orthorhombic I (Cmce) | diffusion Monte Carlo on cohesion (with LDA's fixed nodes) | diffusion Monte Carlo cohesive energy: 1.25 eV atom⁻¹ [measured: cohesive energy = 1.107 eV per atom (enthalpy of atomization)]
a-HfO2-Al2O3-TiO2 (molar ratio 75.3:12.4:12.4) | r²SCAN+rVV10 (remark: a learned potential made the glass) | mass density (ρ): 7.84 g/cm³
Bi2 Co1 Mg1 O6 (P2_1/c) | r²SCAN+U | magnetic moment: 0.1 Bohr magnetons per atom
Ba2 O6 Pa1 W1 (Fm-3m) | DFT-HSE06 | max abs(m) in W atomic spheres: 1.33 Bohr magnetons
NbS (niobium(II) sulfide) (P-6m2), dilute-limit Mn incorporation | DFT-r2SCAN (remark: it replaces Nb; with a chemical potential of -0.09 eV for the replaced atom) | impurity solution energy relative to its pure element: 0.32 eV
In1 N1 Sc2 (R-3m) | DFT-r2SCAN | formation energy per atom: -1.4 eV atom⁻¹
KPbCeCl6 (P-31c) | r²SCAN+U | nearest-neighbour bond length d(Ce–Cl): 2.78 Å | nearest-neighbour bond length d(Pb–Cl): 2.90 Å | nearest-neighbour bond length d(K–Cl): 3.17 Å
Pd1 Pt8 Y3 (R3m) | DFT-r2SCAN | ε2 at 3 eV excluding the intraband (Drude) term: 13 | ε2 at 5 eV excluding the intraband (Drude) term: 6.9
W(110) [Im-3m]/cubic ThO2(111) interface, coincidence cell 2 | r²SCAN+rVV10 with HSE06 band edges (remark: this method failed a lab check: a barrier's change between two metals on one substrate) | Ec − EF at the interface: 2.16 eV | EF − Ev at the interface: 3.87 eV
Hf2 Te6 V1 (C2/m) | r²SCAN+D3(BJ) | DOS near EF (about ±0.4 eV): 0.517 states/eV per atom | largest local spin magnetic moment μ_spin: 0.030 Bohr magnetons
Ni6 Sn6 Sr1 (Immm) | DFT-r2SCAN | mean interband ε″ (800–2500 nm): 33
CsSb2S4 (P-1), at 300 K | r²SCAN+rVV10 | 50% thermal conductivity accumulation frequency at 100 nm grain size: 30 1/cm | 90% thermal conductivity accumulation frequency at 100 nm grain size: 112 1/cm
Rh2 Sn1 U2 (P4/mbm) | DFT-r2SCAN | maximum spin moment within an atomic sphere: 1.93 Bohr magnetons | stabilization energy of the best altermagnetic state over the best competing magnetic state: -7.4 meV per magnetic atom [measured: ordered moment = 0.53 μB (for U)]
Be1 Sc2 Te4 (Pnma) | r²SCAN+rVV10 | atomic volume: 28 A^3/atom
Bi7 F11 O5 (C2) | DFT-r2SCAN | vibrational free energy at 50 K: 42 meV atom⁻¹ | vibrational free energy at 100 K: 38 meV atom⁻¹ | vibrational free energy at 200 K: 21 meV atom⁻¹ | vibrational free energy at 298 K: -6 meV atom⁻¹ | vibrational free energy at 600 K: -128 meV atom⁻¹ | vibrational free energy at 1000 K: -348 meV atom⁻¹
Co3 O8 Te1 (R-3m) | r²SCAN+U+rVV10 | Co c-axis RMS displacement at 298 K: 0.087 Å | r.m.s. amplitude of thermal vibration of Co transverse to the c-axis at T = 298 K: 0.058 Å | Te c-axis RMS displacement at 298 K: 0.093 Å | r.m.s. amplitude of thermal vibration of Te transverse to the c-axis at T = 298 K: 0.056 Å | O c-axis RMS displacement at 298 K: 0.092 Å | r.m.s. amplitude of thermal vibration of O transverse to the c-axis at T = 298 K: 0.073 Å
Ga2 N4 Sc1 Y1 (Pmm2) | MS2 | calculated energy gap: 1.3 eV
(0001) Ca1 Ir2 P2 surface (P3_221), a half-occupied layer of CaIr termination above P | DFT-r2SCAN | outward relaxation of surface Ca atoms relative to the slab center: -0.13 Å | outward relaxation of surface Ir atoms relative to the slab center: -0.27 Å
Al4 As2 N1 P1 (P-42m), biaxial ε∥ = -1%, (001) plane | PET-MAD-S 1.6 (machine-learned potential) | lowest Γ-point phonon frequency excluding acoustic modes (imaginary reported as negative): 120.3 1/cm
Nb1 O8 Ti3 (C2/m) | r²SCAN+U | maximum spin moment within an atomic sphere: 0.59 Bohr magnetons
Ag1 As3 Cu4 Sr2 (P-4m2) | DFT-HSE06 | calculated energy gap: 0.0 eV
Au2 Y3 (P4/mbm) | DFT-r2SCAN | g(EF): 1.25 per eV per atom
ordered Ge0.125Si0.875 (P-43m), vacancy on the Ge sublattice (V(Ge)) | r²SCAN with HSE06 band edges | (0/+) level relative to the valence band maximum: 0.10 eV | (0/+) level's depth below the conduction band minimum: 0.86 eV | (-/0) level relative to the valence band maximum: 0.75 eV | (-/0) level's depth below the conduction band minimum: 0.22 eV
Sc1 Zr3 (Imm2) | DFT-r2SCAN | stiffness coefficient c44: 43.0 GPa | stiffness coefficient c55: 49.1 GPa | stiffness coefficient c66: 41.4 GPa
Al2 Cu1 Fe1 Ir2 Zr2 (P-4m2) | DFT-r2SCAN | magnetic moment: 0.0 Bohr magnetons per atom
Co3 Ni7 (Amm2) | DFT-r2SCAN | bulk modulus B0: 218 GPa
C16H16N2O3S (P-1) | r²SCAN + SOC | spin-splitting energy ΔE (VB): 0.00 meV | spin-splitting parameter α of the valence band: 0.00 eV Å | conduction-band spin splitting Δc: 0.00 meV | spin-splitting coefficient α for conduction electrons: 0.00 eV Å
Ba2LuRuO6 (Fm-3m) | r²SCAN and HSE06 | ε(0): 25
Cr3B4 (Immm) | r²SCAN0 | spin moment per Cr atom: 2.69 Bohr magnetons
Ga1 Ge7 Hf4 (I-4m2) | DFT-r2SCAN (remark: metallic, and in good metals electrons carry most of the heat) | ratio of bulk modulus to shear modulus: 1.50 | longitudinal elastic wave velocity (vl): 4.77 km s⁻¹ | transverse wave speed cT: 2.83 km s⁻¹ | mean sound velocity vm: 3.14 km s⁻¹ | Debye temperature: 359 K | amorphous limit of the lattice thermal conductivity: 0.86 W m⁻¹ K⁻¹
Pm-3m ZrRh3(100) on F-43m GaSb(100) | r²SCAN+rVV10 with HSE06 band edges (remark: this method failed a lab check: a barrier's change between two metals on one substrate) | Ec − EF at the interface: 0.521 eV | EF − Ev at the interface: 0.0938 eV
AgGaTe2 (silver gallium ditelluride) (P-4m2), T = 300 K | r²SCAN+rVV10 | κL,a: 2.5 W m⁻¹ K⁻¹ | b-axis lattice thermal conductivity: 2.5 W m⁻¹ K⁻¹ | lattice part of the thermal conductivity along c: 1.6 W m⁻¹ K⁻¹ [measured: AgGaTe2 (chalcopyrite, I-42d): thermal conductivity = 1 W/(m K) (300 K)]